With rVV10, we obtain for AlBNSb [P6̄m2] a lowest zone-centre optic mode frequency (negative when imaginary) of -222.5 cm-1.
With r2SCAN+rVV10, we obtain for germanium telluride (GeTe) [R3̄m] a volumetric mass density of 5.84 g/cm³, an energy of cohesion of 3.35 eV atom⁻¹ and a density of states at the Fermi energy of 0.034 per eV per atom. Measurements on GeTe (R3m) find a density of 6.2 g/cm³ (approximate) and a cohesive energy of 589 kJ/mol (heats of formation).
Calculations on lanthanum yttrium oxide (LaYO₃) [P3m1] ((112̄0) in-plane biaxial strain of -3.6%) with PBE (remark: without LO-TO splitting) yield a highest phonon wavenumber at q = 0 (without LO–TO splitting) of 499 cm-1.
With LDA, we obtain for GaBAsSb [R3m] ((0001) in-plane biaxial strain of +2.4%) a strain energy E_s of 13.99 meV per atom and an average in-plane stress (tensile positive) of 4.510 GPa.
With r²SCAN, we obtain for Th₃Rh₂SnSb₂ [P3m1] a bulk modulus B of 93 GPa.
With r2SCAN+rVV10, we obtain for MnSbTe₂Br [P3m1] a conduction-band effective mass of 0.35 m_e.
Calculations on 3C-aluminum nitride with PBE yield a V/N of 11 Å^3/atom. In experiments on AlN (P63mc), the volume is 10.43 Å³/atom (diffraction).
With r²SCAN, we obtain for Bi2Se3 [C2/m] a high-frequency dielectric constant of 14.50. In experiments on Bi2Se3 (R-3m), the electronic permittivity is 29 (single crystal, in the basal plane, infrared optics).
Calculations on Li₂MgSbH [R3m] with r²SCAN yield a V/N of 20 Å^3/atom.
With optB86b-vdW, we obtain for holmium scandate (HoScO₃) [Cmcm] an E_form of -3.8 eV atom⁻¹.
With r2SCAN+rVV10, from the optical spectrum, we obtain for KCdSn [P6₃/mmc] a conduction-electron plasma energy of 3.61 eV.
Calculations on Pt₂CuAl [P4/mmm] with MACE-MPA-0 (machine-learned potential) yield a lowest zone-centre optic mode frequency (negative when imaginary) of 99.94 cm-1.
Calculations on ThPtP [P6̄m2] with r²SCAN yield a volumetric mass density of 12.40 g/cm³, an energy relative to the most stable decomposition products of -43 meV per atom, an energy of cohesion of 6.48 eV atom⁻¹ and a density of states at the Fermi energy of 0.68 per eV per atom.
Calculations on Mg₂CdZn₃O₆ [Cm] ((001) in-plane biaxial strain of +1%) with MACE-MPA-0 (machine-learned potential) yield a strain energy E_s of 0.823 meV per atom and an average in-plane stress (tensile positive) of 1.001 GPa.
Calculations on lutetium (Lu) [P6₃/mmc] with r²SCAN yield an elastic stiffness c33 of 90.40 GPa, an elastic stiffness c44 of 26.99 GPa, a direction-averaged Drude plasma frequency of 4.095 eV, a free-carrier plasma energy in the ab plane of 3.426 eV, a free-carrier plasma energy in the c direction of 5.181 eV and a directionally averaged resistivity–mean free path product of 10.18 10⁻¹⁶ Ω m². Measurements on it find a C33 of 80.86 GPa (hcp, single crystal, 300 K) and a C44 of 27.74 GPa (hcp, single crystal, 147.4 K).
With PET-MAD-S 1.6 (machine-learned potential), we obtain for Zn₂SeTe [P4̄m2] (uniaxial [001] strain of +1%) a lattice thermal conductivity (κ_xx + κ_yy + κ_zz)/3 at 300 K of 15.23 W/m·K, a κ_lat ⊥ c at 300 K of 15.22 W/m·K, a κ_ph ∥ c at 300 K of 15.23 W/m·K and a mean κ_lat of the monoisotopic crystal at T = 300 K of 15.93 W/m·K.
With r²SCAN, we obtain for Ba₈RhBi [R3̄] a total magnetic moment per atom of 0.2 μB per atom.
With LDA, we obtain for rock-salt RbI [Fm-3m] (at 2 GPa) (remark: doubtful) a mean coefficient of linear thermal expansion at T = 300 K of 17.98 ppm/K and a Gruneisen gamma at 300 K of 1.300. As measured, RbI (NaCl structure, Fm-3m) at ambient pressure has a linear thermal expansion coefficient of 39.7 10⁻⁶/K (298 K, X-ray camera) and a Grüneisen parameter of 1.51 (298 K, thermal expansion data).
With r²SCAN, we obtain for Tb2Pd4AsP3 [P4mm] a V/N of 17 Å^3/atom.
With r²SCAN, we obtain for triuranium disilicide (U₃Si₂) [P4/mbm] a volumetric mass density of 11.69 g/cm³, an energy of cohesion of 5.42 eV atom⁻¹ and a density of states at the Fermi energy of 1.19 per eV per atom. Experiment gives it a density of 12.2 g/cm³ (ε, tetragonal).
Calculations on alpha-hafnium nitride iodide (orbitals: Hf I N) with r2SCAN+D4 yield a N p contribution to the monolayer valence band maximum of 21 %, a Hf s contribution to the monolayer conduction band minimum of 0.0 %, a Hf d-orbital contribution to the CBM of an isolated layer of 99 %, an I s contribution to the monolayer conduction band minimum of 0.0 %, an I p contribution to the monolayer conduction band minimum of 0.0 % and a N s contribution to the monolayer conduction band minimum of 0.0 %.
Calculations on DyPtGa [Pnma] with r²SCAN yield an E_form of -1.2 eV atom⁻¹.
With HSE06@PBE, we obtain for Al₂AsP [P4̄m2] a calculated band gap of 1.9 eV.
Calculations on IrCu [P6̄m2] with r²SCAN yield a lowest zone-centre optic mode frequency (negative when imaginary) of 102.8 cm-1, a basal-plane ρ_e-ph at 300 K of 19.27 micro-ohm cm, a phonon-limited resistivity along the c axis at 300 K of 37.76 micro-ohm cm, an electron-phonon coupling constant λ of 0.552 and a conduction-electron mean free path at 300 K of 3.316 nm.